DFT results

With PBE+D3(BJ), we obtain for Zn_In (site 3 of 4) in In4SSe3 (P3m1) (1 in every 16 substituted) (remark: doubtful: the moment doesn't fit the electron count, so bands are partly filled on this k-mesh) a net spin magnetization integrated over the cell of 0.555 μ_B and a maximum site-projected spin moment of 0.030 μ_B.

With SevenNet-l3i5 (machine-learned potential), we obtain for CaO6RuSrTi (Pmmm) a mean atomic volume of 12 A^3/atom.

With r²SCAN, we obtain for pyrite-type RhSe2 (Pa-3) a heat of formation of -0.5 eV atom⁻¹.

With spline MEAM (force field), we obtain for W (Im-3m) (-1% equibiaxial strain in (001)) a strain energy of 5.932 meV atom⁻¹ and a mean in-plane normal stress in the tension-positive convention of -5.964 GPa.

Calculations on an atomically thin sheet of Ga2SeTe (P6_3mc) (4 monolayers) with PET-MAD-S 1.6+D3(BJ) (machine-learned potential) yield a cleaving energy of 0.3 J m-2.

Calculations on CCl2NSSc (Pmc2_1) with r2SCAN+rVV10 yield a ρ of 2.25 g/cm^3, a formation energy with respect to competing phases of 135 meV atom⁻¹ and an E_coh per atom of 5.03 eV atom⁻¹.

Calculations on AlReSi (Ibam) with r²SCAN yield an effective mass of electrons of 0.54 m_e.

Calculations on Ca2H5Rh (P4/nmm) with r²SCAN yield a calculated direct gap Eg^dir of 0.78 eV.

With PBEsol+DMFT at 600 K, we obtain for Cr2MgO4 (Fd-3m) (double counting: following, kelvin: 600) a magnetic-ion share of the DMFT DOS at the gap edge where that share is smaller (0 if gapless or if a wide band sets the gap) of 82 % and a mean long-time local moment on chromium in dynamical mean-field theory of 2.9 μ_B.

With TPSS, we obtain for CuIr (P4/mmm) a mean atomic volume of 13 A^3/atom.

Calculations on LaAuGe (P63mc) (-1.5% biaxial strain in the (0001) plane) with PET-MAD-S 1.6 (machine-learned potential) (remark: doubtful) yield a mean atomic volume of 23 A^3/atom. Experimentally, unstrained LaAuGe (P63mc) has a volume of 23.45 Å³/atom (diffraction).

With r2SCAN+U, we obtain for MnZrCl6 (R-3) a maximum atomic magnetic moment μ_max of 4.50 μ_B, a spontaneous magnetization of 0.00 T and a FM stabilisation energy against the most favourable competing order of -2 meV per magnetic atom.

Calculations on Ca2Cl5Cu (C2/m) with r2SCAN+rVV10 yield a mean atomic volume of 27 A^3/atom.

With G0W0 from r2SCAN, we obtain for NaPd2S3 (P63mc) (start: r²SCAN) a smallest direct energy gap from single-shot GW with r²SCAN orbitals and eigenvalues of 1.79 eV and a G₀W₀/r²SCAN gap difference Eg(direct) − Eg(fundamental) of 0.08 eV.

Calculations on Ga8Mo3Pa3 (Immm) with r²SCAN yield a mean atomic volume of 18 A^3/atom.

With r²SCAN, we obtain for interstitial H in NbIrSn (F-43m) an interstitial hydrogen binding energy of -1.30 eV, a relaxation volume of one H interstitial of 3.2 Å³ and a change in total magnetic moment of the cell on adding one H atom of 0.00 μ_B.